Simulation summary

formula, symmetry, theory, remark, result, experiment
molybdenum trichloride, P-31c, r2SCAN+U+rVV10, -, Neel temperature 50 K; mean field temperature 104 K; Curie Weiss temperature -100 K; magnon bandwidth 18 meV; fastest magnon speed 7.1 km/s; slowest magnon speed 1.6 km/s, -
IrNi, P4/nmm, DFT (r2SCAN), -, Neel temperature 406 K; mean field temperature 540 K; Curie Weiss temperature 469 K; magnon bandwidth 481 meV; fastest magnon speed 30 km/s, -
OsKONCl5, P21/m, r2SCAN+rVV10, -, Neel temperature 7.9 K; mean field temperature 50 K; Curie Weiss temperature -47 K; magnon bandwidth 27 meV; fastest magnon speed 25 km/s, -
t-lithium iron(III) oxide, Pna21, DFT (r2SCAN), -, Neel temperature 843 K; mean field temperature 1320 K; Curie Weiss temperature -1280 K; magnon bandwidth 150 meV; fastest magnon speed 46 km/s; slowest magnon speed 35 km/s, "LiFeO2 (γ (Q_I), tetragonal, ordered, I41/amd): Néel temperature 315 K"
VF4, P21/c, r2SCAN+U+rVV10, -, Neel temperature 10 K; mean field temperature 24 K; Curie Weiss temperature -24 K; magnon bandwidth 13 meV; fastest magnon speed 4.9 km/s, -
ZrNiF6, Fm-3m, r2SCAN+U, -, Neel temperature 5.4 K; mean field temperature 7.3 K; Curie Weiss temperature -8.5 K; magnon bandwidth 2.0 meV; fastest magnon speed 1.4 km/s, -
CrP2O6, C2/c, r2SCAN+U, -, Neel temperature 16 K; mean field temperature 50 K; Curie Weiss temperature -49 K; magnon bandwidth 6.6 meV; fastest magnon speed 2.3 km/s; slowest magnon speed 1.1 km/s, -
MnLu2O2Se2, P-4m2, DFT (r2SCAN), -, Neel temperature 200 K; mean field temperature 531 K; Curie Weiss temperature -596 K; magnon bandwidth 56 meV; fastest magnon speed 21 km/s, -
CoFeNb4, I422, DFT (r2SCAN), "The state that began with all its spins parallel has moments of quite other sizes, and lies 21 meV per spin above this order in r2SCAN, which is far less than in the model. So its spins don't follow the model, and none of these values can be relied on", Neel temperature 479 K; mean field temperature 628 K; magnon bandwidth 515 meV; fastest magnon speed 100 km/s; slowest magnon speed 71 km/s, -
CoLuRbO3, Cmcm, r2SCAN+U, -, Neel temperature 11 K; mean field temperature 40 K; Curie Weiss temperature -58 K; magnon bandwidth 7.0 meV; fastest magnon speed 3.2 km/s, -
AuIrTi2, P4/mmm, DFT (r2SCAN), -, Neel temperature 190 K; mean field temperature 312 K; Curie Weiss temperature 202 K; magnon bandwidth 527 meV; fastest magnon speed 23 km/s, -
FeClF6, P21, r2SCAN+U+rVV10, -, Neel temperature 120 K; mean field temperature 302 K; Curie Weiss temperature -315 K; magnon bandwidth 31 meV; fastest magnon speed 11 km/s; slowest magnon speed 0.24 km/s, -
zinc manganite, I41/a, r2SCAN+U, -, Neel temperature 92 K; mean field temperature 129 K; Curie Weiss temperature -61 K; magnon bandwidth 20 meV; fastest magnon speed 4.8 km/s, "ZnMn2O4 (I41/amd): Néel temperature 64.5 K (for two-dimensional order, by neutron diffraction, on a single crystal), Curie-Weiss temperature -450 K"
RuNa3KO5, C2/m, DFT (r2SCAN), -, Neel temperature 36 K; mean field temperature 55 K; Curie Weiss temperature -61 K; magnon bandwidth 16 meV; fastest magnon speed 10 km/s; slowest magnon speed 2.4 km/s, -
cobalt niobate, C2/m, r2SCAN+U, -, Neel temperature 22 K; mean field temperature 33 K; Curie Weiss temperature -25 K; magnon bandwidth 7.1 meV; fastest magnon speed 3.9 km/s; slowest magnon speed 1.7 km/s, CoNb2O6 (Pbcn): Néel temperature 2.95 K (into an incommensurate spin-density wave)
Fe2NaKBr8, P-3, r2SCAN+U+rVV10, -, Neel temperature 2.5 K; mean field temperature 11 K; Curie Weiss temperature -33 K, -
HfTiZn4, Pmmm, DFT (r2SCAN), -, Neel temperature 103 K; mean field temperature 149 K; Curie Weiss temperature 89 K; magnon bandwidth 126 meV; fastest magnon speed 27 km/s, -
NbIn2Cl6, P21/c, r2SCAN+rVV10, -, Neel temperature 9.8 K; mean field temperature 18 K; Curie Weiss temperature 14 K; magnon bandwidth 18 meV; fastest magnon speed 2.9 km/s, -
VNbO4, P2/c, r2SCAN+U, -, Neel temperature 28 K; mean field temperature 57 K; Curie Weiss temperature -43 K; magnon bandwidth 16 meV; fastest magnon speed 5.2 km/s; slowest magnon speed 2.2 km/s, -
Al2ZnFe, P4/mmm, DFT (r2SCAN), -, Neel temperature 515 K; mean field temperature 728 K; Curie Weiss temperature -987 K; magnon bandwidth 468 meV, -
RuP2O7, P-1, DFT (r2SCAN), -, Neel temperature 35 K; mean field temperature 54 K; Curie Weiss temperature -55 K; magnon bandwidth 16 meV; fastest magnon speed 7.8 km/s; slowest magnon speed 2.8 km/s, -
NbFeCaSrO6, F-43m, DFT (r2SCAN), -, Neel temperature 70 K; mean field temperature 98 K; Curie Weiss temperature -174 K; magnon bandwidth 14 meV; fastest magnon speed 9.9 km/s; slowest magnon speed 7.5 km/s, -
cobalt pyrovanadate, P21/c, r2SCAN+U, -, Neel temperature 13 K; mean field temperature 29 K; Curie Weiss temperature 3.0 K; magnon bandwidth 7.2 meV; fastest magnon speed 0.71 km/s; slowest magnon speed 0.44 km/s, -
AlTiV2O6, R3, r2SCAN+U, -, Neel temperature 89 K; mean field temperature 147 K; Curie Weiss temperature 86 K; magnon bandwidth 65 meV; fastest magnon speed 3.6 km/s, -
Zr2CoIr, Amm2, DFT (r2SCAN), -, Neel temperature 261 K; mean field temperature 375 K; Curie Weiss temperature 160 K, -
WCr4Pt, F-43m, DFT (r2SCAN), "The state that began with all its spins parallel has lost its moments, and lies 2.4 meV per spin above this order in r2SCAN, which is far less than parallel spins do in the model. So its spins don't follow the model, and none of these values can be relied on", Neel temperature 92 K; Curie Weiss temperature -299 K; magnon bandwidth 263 meV, -
NiAs2O6, P-31m, r2SCAN+U, -, Neel temperature 19 K; mean field temperature 25 K; Curie Weiss temperature -25 K; magnon bandwidth 6.9 meV; fastest magnon speed 4.4 km/s; slowest magnon speed 3.2 km/s, Néel temperature 30 K
HfCo2Zn, Fm-3m, DFT (r2SCAN), "The state that began with all its spins parallel has lost its moments, and lies 68 meV per spin above this order in r2SCAN, which is far less than parallel spins do in the model. So its spins don't follow the model, and none of these values can be relied on", Neel temperature 433 K; mean field temperature 543 K; Curie Weiss temperature -495 K; magnon bandwidth 612 meV; fastest magnon speed 190 km/s, -
NiCs2P2S6, P21/c, r2SCAN+rVV10, -, Neel temperature 4.7 K; mean field temperature 7.0 K; Curie Weiss temperature -9.2 K; magnon bandwidth 2.1 meV; fastest magnon speed 1.9 km/s; slowest magnon speed 0.82 km/s, -
CrCsP2Se4S3, C2, r2SCAN+rVV10, -, Neel temperature 5.6 K; mean field temperature 18 K; Curie Weiss temperature -26 K; magnon bandwidth 3.8 meV; fastest magnon speed 2.8 km/s, -
Al2CuLi3O6, C2/m, DFT (r2SCAN), -, Neel temperature 26 K; mean field temperature 35 K; Curie Weiss temperature 17 K; magnon bandwidth 12 meV; fastest magnon speed 2.6 km/s; slowest magnon speed 1.3 km/s, -
Rh4FeCuSe8, F-43m, DFT (r2SCAN), "With all its spins parallel, the crystal lies 88 meV per spin above this order in r2SCAN, which is far more than in the model. So its spins don't follow the model, and none of these values can be relied on", Neel temperature 93 K; mean field temperature 128 K; Curie Weiss temperature -209 K; magnon bandwidth 20 meV, -